DFT results

formula & symmetry & case & theory & remark & average volume per atom [Å³ per atom] & lab value \\
\hline
V$_{12}$Co$_3$Ni & Pmmm & - & r2SCAN & - & 12.3 & - \\
Ca$_2$Li$_2$STeF$_2$ & P4mm & - & vdW-DF3-opt1 & - & 17.3 & - \\
ordered Cd$_{0.5}$Mg$_{0.5}$S$_{0.5}$Te$_{0.5}$ & Pmm2 & -2.25% (100) biaxial strain & PBEsol & doubtful: it relaxed to a cell whose proportions differ from the given one's by over 8% & 27.6 & - \\
ZrHg$_3$ & Pm$\bar{3}$m & - & PBEsol & - & 20.7 & volume 20.79 Å³/atom (diffraction) \\